Within HSE06, CsCaIrCl6 (P312, #149) is found to have a computed minimum vertical gap between the valence and conduction bands of 3.88 eV, a computed band gap including spin-orbit coupling of 3.64 eV and a computed SOC-corrected minimum direct gap of 3.64 eV. YWN3 (Cmcm, #63) was studied in r²SCAN, where its computed minimum vertical gap between the valence and conduction bands equals 1.82 eV and its computed band gap including spin-orbit coupling equals 1.43 eV. Within HSE06, half-Heusler NbFeSb is found to have a computed minimum vertical gap between the valence and conduction bands of 2.12 eV, a computed band gap including spin-orbit coupling of 1.25 eV and a computed SOC-corrected minimum direct gap of 2.11 eV. When it is measured, the band gap is 0.51 eV (at an unstated temperature, from high-temperature transport measurements). Within HSE06, Sr3MnHf2O9 (P-3m1, #164) is found to have a computed minimum vertical gap between the valence and conduction bands of 4.03 eV and a computed band gap including spin-orbit coupling of 3.98 eV. Within HSE06, LiPdAlF6 (P-31c, #163) is found to have a computed minimum vertical gap between the valence and conduction bands of 4.51 eV. Within r2SCAN+rVV10, TaSe2I2 (C2/m, #12) is found to have a computed minimum vertical gap between the valence and conduction bands of 1.16 eV and a computed band gap including spin-orbit coupling of 1.06 eV. Within r2SCAN+rVV10, zincblende GeSi is found to have a computed minimum vertical gap between the valence and conduction bands of 2.21 eV. Ba3AgSbO6 (R-3c) was studied in HSE06, where its computed minimum vertical gap between the valence and conduction bands equals 3.94 eV, its computed band gap including spin-orbit coupling equals 3.55 eV and its computed SOC-corrected minimum direct gap equals 3.89 eV.